{"formula": "CrNiS2", "sg": "R3m", "xc": "r2SCAN+rVV10", "crystallographic density Dx [g cm⁻³]": 4.72, "signed distance to the hull of all other phases (positive above) [meV atom⁻¹]": 66, "atomisation energy per atom [eV/atom]": 4.44, "total density of states (TDOS) at EF [per eV per atom]": 0.54}
{"formula": "SnBi2CaI4", "sg": "P-3m1", "xc": "hybrid DFT (HSE06)", "computed minimum direct band gap [eV]": 0.68}
{"formula": "Zr3ScN4", "sg": "Pm-3m", "xc": "DFT (PBE)", "enthalpy of mixing ΔH_mix from the Fm-3m end members ZrN and ScN [meV atom⁻¹]": -29.16}
{"formula": "KF", "sg": "Fm-3m", "measured": "shear modulus 16 GPa, Young's modulus 41 GPa, C11 64.9 GPa (cubic, single crystal, 295 K), C12 15 GPa (rocksalt), C44 12.65 GPa (single crystal, 240 K), Poisson's ratio 0.275 (isotropic average of measured elastic constants)", "xc": "DFT (PBE)", "Voigt–Reuss–Hill shear modulus [GPa]": 16.77, "Hill-averaged Young's modulus [GPa]": 42.31, "elastic tensor component C11 [GPa]": 60.48, "elastic tensor component C12 [GPa]": 14.18, "elastic tensor component C44 [GPa]": 13.48, "Voigt-Reuss-Hill Poisson ratio ν_VRH": 0.262}
{"formula": "AlTl2RbF6", "sg": "Fm-3m", "xc": "r2SCAN0", "computed energy gap [eV]": 6.93}
{"formula": "rutile IrO2", "case": "+1.2% biaxial strain in the (001) plane", "measured": "unstrained IrO2 (rutile, P42/mnm): a = 4.499, c = 3.146 Å; unstrained IrO2 (tetragonal, P42/mnm): density 11.7 g/cm³ (298 K)", "xc": "DFT (PBEsol)", "a-axis lattice constant [Å]": 4.525, "c [Å]": 3.129, "crystallographic density Dx [g cm⁻³]": 11.62, "mean nearest-neighbour distance [Å]": 1.968, "shortest Ir nearest-neighbour distance [Å]": 1.968, "distance from Ir to its farthest first-shell neighbor [Å]": 1.991}
{"formula": "35 nm of Si with 4×10²⁰ cm⁻³ P on 5×10¹⁸ cm⁻³ Ga, after 0.001 s at 1180 °C", "xc": "r2SCAN solubility by mass action in a pair-diffusion simulation", "surface concentration of electrically active dopant [10¹⁹ cm⁻³]": 26.3}
{"formula": "ordered Sc0.5Al0.5N", "sg": "R-3m", "xc": "rev-vdW-DF2", "hole conductivity effective mass (directional harmonic mean) [m0]": 0.482}
{"formula": "Co2CsO4", "sg": "I4/mmm", "xc": "r2SCAN+U", "site magnetic moment (max.) [μB]": 2.40, "magnetisation μ0M [T]": 0.00, "magnitude of the spin polarization at the Fermi level [%]": 0.0}
{"formula": "HfSr2GeO6", "sg": "Fm-3m", "xc": "PET-MAD, harmonic (on a structure that the potential relaxed and DFT didn't)", "wavenumber of the lowest-lying q = 0 optical phonon computed with an ML potential (negative for an unstable mode) [cm^-1]": -75, "ω_max(Γ) (MLIP, no LO-TO splitting) [cm^-1]": 854, "lowest vibrational wavenumber among modes that double the unit cell (machine-learned force field, negative when imaginary) [cm^-1]": -28, "frequency of the most unstable phonon mode with a machine-learned interatomic potential (negative, or 0 if all modes are stable) [cm^-1]": -75, "maximum phonon frequency (machine-learning potential) [cm^-1]": 859}
{"formula": "zinc-blende InAs", "sg": "F-43m", "measured": "density 5.66 g/cm³ (given as specific gravity), cohesive energy 130 kcal/mol", "xc": "DFT (r2SCAN)", "crystallographic density Dx [g cm⁻³]": 5.53, "signed distance to the hull of all other phases (positive above) [meV atom⁻¹]": -309, "atomisation energy per atom [eV/atom]": 3.02}
{"formula": "PtCo2Fe", "sg": "P2/m", "case": "+2.25% shear strain between [010] and [100]", "xc": "CHGNet 0.3.0 (machine-learned potential)", "total energy per atom referenced to zero strain [meV atom⁻¹]": 0.701, "σ_shear [GPa]": 0.826}